The electron affinity of Ge is 1.23 eV. Pb has an electron affinity of 0.36 eV.